orthorhombic SrP6N12H4 [Fmm2, No. 42] / r2SCAN / mean Bader basin volume (Sr) 17.7 Å³ / mean Bader basin volume (P) 3.4 Å³ / mean Bader basin volume (N) 16.4 Å³ / mean Bader basin volume (H) 3.1 Å³
triclinic Ag2SnGeSi2P6 [P1, No. 1], 71% unlike-species pairs, P1 ordering / PBEsol / density of states within about 0.4 eV of the Fermi level 0.136 states/eV per atom
tetragonal NbPd2Al [P4/mmm, No. 123], under an applied pressure of 2 GPa / PBEsol / lowest optical phonon at the zone centre (negative if imaginary) 119.1 cm⁻¹
Z phase (CrNbN) / r2SCAN / plasma frequency 4.81 eV / rms Fermi velocity 5.05 ×10⁵ m/s / resistivity times mean free path 11.9 ×10⁻¹⁶ Ω m² / lowest plasma frequency 0.84 eV / highest plasma frequency 5.87 eV / resistivity times mean free path along best axis 8.01 ×10⁻¹⁶ Ω m²
Mg6Pd5Sn [Immm] / r2SCAN / states at Fermi level with spin-orbit coupling 0.32 per eV per atom
monoclinic CaLa8S12 [Cc, No. 9] / r2SCAN / states at the Fermi level 0.69 per eV per atom
Tl-1212 TlBa2YCu2O7 / HSE06 / sizes of the largest moments within atomic spheres (Cu) 0.66 μB [experiment: ordered moment 0.52 μB (for Cu, at a low temperature, by neutron scattering)]
ZnBeSe2 [P-4m2] / r2SCAN+rVV10 / net moment 0.0 μB per atom
amorphous Al61Hf27Ti12 oxide / r2SCAN with HSE06's shift (remark: a learned potential made the glass) / computed Tauc gap 4.282 eV / refractive index at 633 nm 1.908
cubic AuAlCr4S8 [F-43m, No. 216] / r2SCAN / electron density of states mass 0.94 m_e / effective density of conduction states at 300 K 2.3e+19 per cm³ / distance to the next conduction band of its spin 0.19 eV / hole mass 3.0 m_e / hole density of states mass 7.2 m_e / effective density of valence states at 300 K 4.8e+20 per cm³
PoCl [C2/m], +2.25% biaxial strain in the (001) plane / HSE06+D3(BJ) / lowest optical phonon at the zone centre (negative if imaginary) 33.66 cm⁻¹
orthorhombic Li2MgHgF8 [Cmmm, No. 65] / r2SCAN / mean electron mass 5.80 electron masses
tetragonal RbClF4 [I4/mcm, No. 140] / r2SCAN / nearest neighbours (Cl–F) 1.82 Å / nearest neighbours (Rb–F) 2.87 Å
orthorhombic MnCmGe2O7 [Cmme, No. 67] / r2SCAN+U / net moment 0.00 μB per formula unit
tetragonal RbKCu2F8 [I-4, No. 82] / r2SCAN / mean electron mass 3.80 electron masses
orthorhombic GdTbAg2Te4 [Cmm2, No. 35] / r2SCAN+rVV10 / electron density of states mass 0.73 m_e / effective density of conduction states at 300 K 1.6e+19 per cm³ / distance to the next conduction band of its spin 0.04 eV / hole mass 0.45 m_e / hole density of states mass 0.44 m_e / effective density of valence states at 300 K 7.3e+18 per cm³
monoclinic In2S2Se [Cc, No. 9] / PBEsol / lowest optical phonon at the zone centre (negative if imaginary) 31.62 cm⁻¹
orthorhombic K2AuBi [Cmcm, No. 63] / r2SCAN + SOC (remark: The undoped crystal's own electrons and holes change the coefficient by 10 μV/K or more up to 10¹⁸ per cm³ at 900 K, and the second set's often at heavier doping and lower temperature too. Those values hang on the gap, and on giving electrons and holes the same relaxation time. r2SCAN usually makes a gap too narrow. HSE06 gives these bands a gap of 1.28 eV) / undoped conductivity over relaxation time (600 K) 0.00027 ×10¹⁸ per Ω m s / undoped conductivity over relaxation time (900 K) 0.017 ×10¹⁸ per Ω m s
AlOBr [Pmmn] / HSE06+D3(BJ) / mean electron mass 0.31 electron masses
monoclinic Cd2Ge2AsP3 [C2, No. 5] / r2SCAN / largest shear thickness coupling k2 0.2 % / largest clamped film e31f 0.14 C/m² / largest harvesting figure 0.2 GPa
NiTi3S6 [P-31c] / r2SCAN / mean Bader basin volume (Ni) 10.3 Å³ / mean Bader basin volume (Ti) 8.9 Å³ / mean Bader basin volume (S) 22.4 Å³
Cs2SrPb2Se2S2 [C2/m] / HSE06 / computed band gap 2.1 eV
NaTa3O8 [Ibam], Ta on Na's site / r2SCAN with HSE06 band edges (remark: further charges may be stable) / unpaired electrons (charge +4) 0.00 / unpaired electrons (charge +3) 1
monoclinic Cu2CdSiS2Se2 [C2, No. 5], applied [100]–[010] shear of +0.75% / PBEsol / hole mass (harmonic mean over directions) 0.332 m_e / energy relative to the unstrained cell 0.140 meV/atom / shear stress 0.297 GPa